Simulation summary

Crystal; Space group; System; experiment; Theory; Remark; Result
BaTiO3; Amm2; [001], [010] shear strain component = +5.4%; unstrained BaTiO3 (tetragonal, P4mm): smallest direct gap 3.05 eV (single crystal, 298 K, from k^2 extrapolation, optical absorption edge); GLLB-SC; -; theoretical E_g (direct) 4.450 eV
TlTa(PO4)2; P-3m1; -; -; r²SCAN; -; "theoretical minimum direct energy gap 3.85 eV; theoretical E_g^SOC 3.59 eV"
Ti2S; P6_3/mmc; -; -; DFT-LDA; -; electronic density of states near the Fermi level (within about 0.2 eV) 0.675 states/eV per atom
HgCdO2(100) [C2/m]/Ca3PN(100) [Pm-3m], fit 3; -; -; -; r²SCAN+rVV10 with HSE06 band edges; -; "hole barrier from HgCdO2 into Ca3PN -1.73 eV; electron barrier from Ca3PN into HgCdO2 -1.50 eV"
Zn2In2Ga15; R-3m; -; -; r²SCAN; -; "plasma frequency 5.88 eV; rms Fermi velocity ⟨v_F²⟩^(1/2) 8.25 ×10⁵ m/s; figure of merit ρ_0λ 12.4 ×10⁻¹⁶ Ω m²; ħω_p,min 5.66 eV; ω_p,max 6.31 eV; ρλ product along the best axis 11.5 ×10⁻¹⁶ Ω m²"
Sr3CrSe5; P6_3/mcm; -; -; r²SCAN; -; magnetization M 0.00 μB per atom
PbIn2S4; Pnma; -; -; r²SCAN; -; "zz component of the Pb electric-field-gradient tensor in its principal axis system -8.13 ×10²¹ V/m²; EFG asymmetry parameter η at the Pb site 0.85"
MgPd4PtAs; P4/mmm; -; -; r²SCAN; -; DOS at E_F with SOC 0.29 per eV per atom
PdPtAu2; R3m; -; -; r²SCAN; -; "absorptive part of the interband relative permittivity at 3 eV 9.3; absorptive part of the interband relative permittivity at 5 eV 5.0"
D019 Ti3Al; -; -; volume 16.72 Å³/atom (300 K, diffraction); HSE; -; volume per atom 16.4 Å³ per atom
PbTiO3/CaHfO3 heterojunction, coherently strained to (001)-oriented CaHfO3; -; -; -; a dielectric-dependent hybrid with spin–orbit coupling; this method failed a lab check: barrier for electrons; electron barrier from PbTiO3 into CaHfO3 2.852 eV
Ba3SrN2F2; Cm; -; -; r²SCAN; signs depend on the cell's orientation; "NLO coefficient d33 20.9 pm/V; NLO coefficient d32 -12.6 pm/V; NLO coefficient d11 -9.46 pm/V; NLO coefficient d13 8.53 pm/V; NLO coefficient d12 7.16 pm/V; NLO coefficient d31 -3.57 pm/V"
FeCo3Ga2; P4/mmm; -; -; r²SCAN; -; mean imaginary part of the interband dielectric function from 800 to 2500 nm 18
LaAu4Ge2; Cmmm; -; -; r²SCAN; -; "R at λ = 450 nm 51 %; R at λ = 550 nm 56 %; R at λ = 633 nm 55 %; R at λ = 650 nm 56 %"
Zr-Ti-Nb-O glass (cation ratio Zr:Ti:Nb = 57:31:12); -; -; -; r²SCAN with HSE06's shift; a learned potential made the glass; "theoretical band gap energy by the Tauc method 4.316 eV; refractive index n at λ = 633 nm 2.259"
ilmenite-type MnGeO3; R-3; -; -; r²SCAN+U; -; magnetization M 0.00 μB per atom
Y8As3S4; C2/m; -; -; r²SCAN; -; sulfur 3p band centre (filled states only, Fermi level at zero) -5.26 eV
Sr2ZrTe4; Pbam; (011) facet, terminated by Te over Sr; -; r²SCAN+rVV10; -; Δz of surface Te (positive away from the slab center) 0.19 Å
Na3Ni2OsO6; C2/m; -; -; r²SCAN+U; -; largest sphere-integrated spin magnetic moment 1.66 μB
RbZnBe3F9; P-6c2; H at an interstitial site; -; HSE; -; "(-/+) transition level above the valence band 6.00 eV; (-/+) transition level below the conduction band 2.81 eV"
Hf2RhNi3Al2; P3m1; -; -; optPBE-vdW; doubtful: it includes the strain energy of another functional's geometry; heat of formation -0.70 eV/atom
In2(C2O4)(SeO3)2·4H2O; P-1; holes; -; HSE06 with spin–orbit coupling; -; "Seebeck coefficient (1e+18 cm⁻³ doping, 900 K) 742 μV/K; Seebeck coefficient (1e+19 cm⁻³ doping, 900 K) 543 μV/K; Seebeck coefficient (1e+20 cm⁻³ doping, 900 K) 345 μV/K; Seebeck coefficient (1e+21 cm⁻³ doping, 900 K) 147 μV/K"
GaPSeS3; P1; missing Ga atom, growth conditions most conducive to defect formation; -; r²SCAN with HSE06 band edges; further charges may be stable; formation energy in the -3 charge state with the Fermi level at the valence band maximum 7.27 eV
CaMnTi(PO4)3; Cc; -; -; r²SCAN+U; -; local magnetic moment on Mn 3.28 μB